With HSE06, we obtain for Li3Sr2MoO6 [C2/m] a max abs(m) in Mo atomic spheres of 0.54 μB.
Experimentally, EuMn7O12 (monoclinic quadruple perovskite I2/m, C2/m) has an ordered moment of 3.24 μB (for Mn, 1.5 K, neutron powder diffraction). With HSE06, we obtain for EuMn7O12 [Im-3] a max abs(m) in Eu atomic spheres of 6.22 μB and a max abs(m) in Mn atomic spheres of 3.48 μB.